Simulation summary

We ran r²SCAN+rVV10 on the (20-1) surface of ZnInGeAs3 [Cm] (ending in half a plane of Zn over As) and found that its mean surface energy is 0.92 J/m² and its mean tensile surface stress averaged over directions is 0.9 N/m.

When Nb2Mg4O9 [P-3c1] is calculated with DFT (r2SCAN), the volume is 11 Å³ per atom. In experiments on it, the volume is 10.79 Å³/atom (diffraction).

When Co2TaB2 [I4/mmm] (biaxial ε_∥ = -1.5%, (110) plane) is calculated with DFT (PBEsol) (remark: without LO-TO splitting), the highest zone-center phonon is 720 cm⁻¹.

We ran DFT (r2SCAN) on V4TiSi3 [I4/mcm] and found that its resistivity times mean free path along worst axis is 26.3 ×10⁻¹⁶ Ω m².

We ran DFT (r2SCAN) on MgZnSe2 [R3m] and found that its electron effective mass is 0.16 electron masses.

We ran SevenNet-l3i5+D3(BJ) (machine-learned potential) on HgBa2O2Br2 [C2/m] and found that its lowest optical phonon at the zone centre (negative if imaginary) is 60.61 cm⁻¹.

We ran DFT (r2SCAN) on Er5Si4 [P2_1/c] and found that its plasma frequency is 1.61 eV, its rms Fermi velocity is 2.37 ×10⁵ m/s, its resistivity times mean free path is 48.8 ×10⁻¹⁶ Ω m², its lowest plasma frequency is 0.83 eV, its highest plasma frequency is 1.89 eV and its resistivity times mean free path along best axis is 35.0 ×10⁻¹⁶ Ω m².

We ran SevenNet-0 (machine-learned potential) on HgCu2SiSTe3 [Cm] and found that its formation energy is -0.2 eV per atom.

We ran DFT (r2SCAN) on Pt12Pd2B5 [C2/m] and found that its plasma frequency is 3.66 eV, its rms Fermi velocity is 3.77 ×10⁵ m/s, its resistivity times mean free path is 15.4 ×10⁻¹⁶ Ω m², its lowest plasma frequency is 2.59 eV, its highest plasma frequency is 4.69 eV and its resistivity times mean free path along best axis is 10.3 ×10⁻¹⁶ Ω m².

We ran r²SCAN+D3(BJ)-ATM on BaSnS3 [R-3c] and found that its theoretical smallest direct gap is 0.541 eV.

When Ti6BAs2 [P-62m] is calculated with DFT (r2SCAN), the electrons per atom (filled shells, As 4p) is 3.9 and the band centre from the Fermi level (filled shells, As 4p) is -4.21 eV.

When CuYBaSe3 [Cmcm] is calculated with r²SCAN+rVV10 (remark: without LO-TO splitting), the highest zone-center phonon is 210 cm⁻¹.